DFT results

Crystal	Symmetry	System	Method	Cell volume per atom [Å3/atom]	measured
cubic Pt2K	Fd-3m, No. 227	-	GGA-PBE	20.0	-
tetragonal GaAgCs2Br6	P4/mmm, No. 123	-	HSEsol	31.0	-
rock-salt cadmium(II) oxide	-	-	DFT-LDA	12.6	volume = 12.95 Å³/atom (diffraction)
S8O	Cmc21	-	r2SCAN+D4	24.6	S8O (Pca21): volume = 23.66 Å³/atom (diffraction)
AgBiSnS3	Pmc21	-	r²SCAN	27.3	-
hexagonal BeZrSb	P63/mmc, No. 194	-	r²SCAN	18.0	-
monoclinic Zr3Te4	Pm, No. 6	-	r2SCAN+D4	27.1	-
high-temperature clinopyroxene CrLiSi2O6	-	-	r²SCAN	10.2	volume = 10.15 Å³/atom (335 K, diffraction)
trigonal UY2O6	P-3m1, No. 164	-	r2SCAN+D4	12.7	-
InGaAl2P4	P-42m	-	GGA-PBEsol	21.5	-
rhombohedral K2CsAs7	R3, No. 146	-	r²SCAN	36.7	-
rutile stannic oxide	P42/mnm, No. 136	-1.5% biaxial strain parallel to (001)	GGA-PBEsol	12.0	unstrained SnO2 (P42/mnm): volume = 11.91 Å³/atom (diffraction)
orthorhombic NaKAsP2	Fmmm, No. 69	-	r2SCAN+rVV10	24.8	-
TiRuAgAl	I-4m2	-	GGA-PBEsol	14.8	-
KF	Fm-3m	at 15 GPa	AM05	14.9	KF (Fm-3m) at ambient pressure: volume = 19.11 Å³/atom (diffraction)
3C-SiC	F-43m	-0.8% uniaxial strain along [110]	Tersoff (force field)	10.3	unstrained SiC (F-43m): volume = 10.35 Å³/atom (diffraction)
hexagonal Pt3Cs2S4	P63/mmc, No. 194	-	r2SCAN+rVV10	27.8	Pt3Cs2S4 (Fmmm): volume = 26.22 Å³/atom (diffraction)
AlNb2C MAX phase	-	under 2 GPa	PET-OMAD-S (machine-learned potential)	14.2	-
rhombohedral SnPtO2	R-3m, No. 166	-	PET-OMat-S (machine-learned potential)	15.1	-
GaAlSb2	P-4m2	-1.2% biaxial strain in the (001) plane	PBE+D3	29.5	-
KLiSe	P4/nmm	-	HSE	24.4	volume = 24.62 Å³/atom (diffraction)
ScMgAuZn	F-43m	-	r²SCAN	17.9	-
cubic InCs3F6	Fm-3m, No. 225	-	r²SCAN	23.0	-
monoclinic Mo2BaAs2	Cm, No. 8	-	r2SCAN+rVV10	26.1	-
β-lithium antimonide	-	-	SevenNet-l3i5 (machine-learned potential)	17.6	volume = 17.75 Å³/atom (diffraction)
trigonal ordered AlP0.5Sb0.5	P3m1, No. 156	-3% biaxial strain parallel to (0001)	PET-OMat-S (machine-learned potential)	24.2	-
ThFeH6	R-3m	-	r²SCAN	8.3	-
β-lead(IV) oxide	P42/mnm, No. 136	under 1.5 GPa	LAK	14.4	PbO2 (P42/mnm) at ambient pressure: volume = 13.87 Å³/atom (diffraction)
tetragonal Al2GaN3	I4/mmm, No. 139	-0.75% biaxial strain parallel to (100)	GGA-PBEsol	8.6	-
cubic copper (Cu)	Fm-3m, No. 225	-	GFN1-xTB (tight binding)	14.0	volume = 11.81 Å³/atom (diffraction)
orthorhombic diamminenickel(II) iodide (Ni(NH3)2I2)	Imm2, No. 44	-	HSE06+D3	15.5	-
cubic NaCs2SbF6	Fm-3m, No. 225	-	r2SCAN+rVV10	18.2	-